Computed values

[r²SCAN] Li2PdO2 [Immm]: V/N = 10.3 Å³/atom; vs lab value: volume = 10.41 Å³/atom (diffraction)